## Zn2Te3O8 (C2/c, 52 atoms per cell, diffraction)
Measured results
unit cell volume: 770.8 Å³